| Formula | Space group | System | Method | Result | measured |
|---|---|---|---|---|---|
| GaAlO3 | R3c | uniaxial strain ε = +1% along [1-100] | HSE06 hybrid DFT | theoretical minimum direct band gap 5.803 eV | GaAlO3 (alloy, R-3c): band gap = 6.45 eV (film, XPS energy-loss onset) |
| B2 ScRu | Pm-3m | -1% equibiaxial strain in (001) | PBEsol+SOC | density of electronic states g(E) within roughly 0.2 eV on either side of the Fermi level 0.893 states/eV per atom; average electron speed at the Fermi level 5.245 10⁵ m/s | - |